Simulation summary

[r2SCAN+rVV10 shifted to the HSE06 gap] rock-salt RbCl: photon energy at which the direct absorption coefficient reaches 10 μm⁻¹ = 7.14 eV, optical absorption coefficient for vertical transitions at a wavelength of 589 nm = 0.00 per μm, theoretical maximum power conversion efficiency of a 0.5 μm thick solar cell from direct absorption = 0.0 %
[r2SCAN+D3(BJ)] AlO2 (P-1): average volume per atom = 11.2 Å³ per atom; vs experiment: AlO2 (Pnma): volume = 9.87 Å³/atom (diffraction)
[r2SCAN+rVV10] Ba3Se2Br2 (C2/m): CBM effective mass = 0.67 m_e
[r2SCAN+D3] a-Ge37Si6Sb6Te14.3Se36.7 (at.%) (remark: a learned potential made the glass): computed electronic band gap ignoring tail states = 1.338 eV
[DFT (r2SCAN)] In2ScB2N5 (Cm): CBM effective mass = 0.33 m_e
[BLYP] YAsO (Imm2): computed energy gap = 0.00 eV
[evGW0@r2SCAN] CsSr2BiO5 (Immm): computed min. direct gap = 3.522 eV
[DFT (r2SCAN)] Y2CrAlC (P4/mmm): plasma energy = 2.36 eV, √⟨v_F²⟩ = 3.62 ×10⁵ m/s, ρλ = 34.3 ×10⁻¹⁶ Ω m², ωp,min = 1.95 eV, plasma frequency along the direction where it is highest = 3.03 eV, ρλ product along the best axis = 22.2 ×10⁻¹⁶ Ω m²
[DFT (r2SCAN)] Fr2RbInF6 (Fm-3m): bulk modulus B = 35 GPa
[DFT (r2SCAN)] MgZnSn (Cmc2_1), substitutional cadmium on the zinc site, 1 out of 8: lattice parameter along the a axis = 4.494 Å, b-axis length = 7.806 Å, lattice parameter c = 7.363 Å, average of the 7 shortest interatomic distances from the doping site = 2.892 Å, ΔV_atom/V_atom = 1.885 %
[DFT (r2SCAN)] Ba2HgO2Br2 (C2/m), (010) surface, 6.4 Å film: specific surface energy = 0.51 J m⁻²
[DFT (r2SCAN)] LaIrSn (Pnma): mean Bader atomic volume of lanthanum = 21.5 Å3, mean Bader atomic volume of iridium = 26.9 Å3, mean Bader atomic volume of tin = 21.4 Å3
[DFT (r2SCAN)] CoNi4Pt (Cmmm): max. atomic moment = 2.07 μ_B, μ_0M_s = 0.93 T, unsigned degree of spin polarisation at EF = 65 %, ferromagnetic stabilization energy relative to the lowest competing magnetic order = 44 meV per magnetic atom
[r2SCAN+U] Na3Ba2NpO6 (C2/m): mean Bader effective charge QB of Na = 0.87 e, mean Bader effective charge QB of Ba = 1.51 e, mean Bader effective charge QB of Np = 2.57 e, mean Bader effective charge QB of O = -1.37 e
[CHGNet 0.3.0 (machine-learned potential)] Ni7PtSn8 (P-3m1), [1-100] axis strained uniaxially by -1.5%: average volume per atom = 17.9 Å³ per atom
[DFT (r2SCAN)] Na3ZrV2Se6 (C2/m): mh* along b = 2.0 m_e, mh at 15° to [100] = 2.4 m_e, hole eff. mass (15° from ab-plane normal) = 5.7 m_e
[hybrid DFT (HSE06)] LiSbF4 (P2_1/c): computed energy gap = 6.43 eV
[r2SCAN+U] Mn3Cr2Nb(PO4)6 (P1): ΔEf = -2.40 eV per atom
[hybrid DFT (HSE06)] CdZnO2 (Pna21), (110) surface, ending in O over Zn, from the bulk band edges: surface ionization energy = 6.75 eV
[HSE06 with spin–orbit coupling] interface of AlSb0.6875As0.3125 with Al0.25In0.75As, strained to InP (110): band offset CBM(In0.75Al0.25As) − CBM(AlAs0.3125Sb0.6875) = -0.537 eV, band offset VBM(AlAs0.3125Sb0.6875) − VBM(In0.75Al0.25As) = 0.258 eV, computed bandgap of AlSb0.6875As0.3125 = 1.180 eV, computed bandgap of Al0.25In0.75As = 0.900 eV
[DFT (r2SCAN)] Ca2Pt3ZnSn4 (P-4m2): computed energy gap = 0.00 eV
[r2SCAN+rVV10] Na2NiS2(001) slab (Cmc2_1), spin-unpolarized: specific surface energy = 0.44 J m⁻²
[DFT (r2SCAN)] LaCoRh (Imma), on the lattice of LaIrRh: average DOS within approximately ±0.2 eV of the Fermi level = 0.744 states/eV per atom, spin polarization near EF = -19.10 %, largest local spin magnetic moment μ_spin = 1.645 μ_B
[OFR2] MoNi3(001) slab (Pmmn), thickness t = 4.4 Å: work function = 4.92 eV